Simulation summary

HSE06 run on NiGaIO₆ in P3̄1c finished: computed electronic band gap = 3.61 eV
HSEsol run on Gd(NO3)(OH)2 in P21 finished: computed minimum direct energy gap = 5.73 eV
r²SCAN with HSE06 band edges run on lithium ditungstate (Li₂W₂O₇) in P1̄, N(O) defect, Wyckoff site 2i, x = 0.05, y = 0.11, z = 0.63 finished: zero-phonon energy for electron capture at a centre of charge 0 = 2.77 eV, Franck–Condon shift for electron capture at charge 0 = 1.20 eV, average vibrational quantum for electron capture by a centre of charge 0 = 64 meV, lower bound on the Huang–Rhys factor S for electron capture in charge state 0 = 18.8, classical barrier for electron capture by multiphonon emission at a center of charge 0 = 0.51 eV, emission maximum assuming radiative electron capture by a center of charge 0 = 1.57 eV
BEEF-vdW run on wurtzite indium monoarsenide in P6₃mc, (0001) plane strained biaxially by -4.5%, remaining dimensions unchanged finished: computed electronic band gap = 0.00 eV [experiment: InAs (wurtzite, P63mc): band gap 0.48 eV (nanostructure, 10 K, polarized photocurrent spectroscopy)]
r²SCAN with HSE06 band edges run on CaAg2O4 in I41/a, Ca on Ag's site (remark: further charges may be stable) finished: emission FWHM at 300 K for hole capture in charge state -1 = 0.24 eV
r2SCAN run on L10 MnIr in P4/mmm finished: mean phonon frequency ⟨ω⟩ for Mn atoms = 227 cm⁻¹, mean phonon frequency ⟨ω⟩ for Ir atoms = 131 cm⁻¹
r2SCAN run on Ba4ZnNb3O12 in Im-3m finished: main component Vzz of the EFG tensor at Ba = -2.01 ×10²¹ V/m², EFG asymmetry (Ba) = 0.00, magnitude of CQ(Ba) = 11.4 MHz, highest Ba NQR frequency = 5.72 MHz, main component Vzz of the EFG tensor at Zn = 0.00 ×10²¹ V/m², main component Vzz of the EFG tensor at Nb = -12.3 ×10²¹ V/m²
r2SCAN run on ZrCuZnSn in Pmmm finished: λ at the reflectance dip = 670 nm, R at the reflectance dip = 45 %
r²SCAN+rVV10 run on V₂Te₃ in C2/m finished: atomization energy per atom = 4.02 eV atom⁻¹, mass per unit volume = 6.62 g/cm3, formation energy with SOC = -0.539 eV atom⁻¹
r2SCAN run on KLa(NH₂)₄ in C2/c finished: electron effective mass along b = 0.49 m_0, me* at 7° from a = 0.53 m_0, electron effective mass me* at 7° from the (001) normal = 0.55 m_0
r2SCAN run on Ca2Ga3Si in Pmm2 finished: 400–700 nm absorption cross section per volume of a sphere in water in the small-particle limit = 11 μm²/μm³, 700–1350 nm absorption cross section per volume of a sphere in water in the small-particle limit = 7.1 μm²/μm³
r²SCAN+rVV10 run on ordered Mg₀.₇₅Zn₀.₂₅Te in P4̄3m, neutral v(Te) defect, μ_Te at the Te-rich limit finished: unrelaxed defect formation energy = 4.42 eV, ΔM_tot = 0.0 μ_B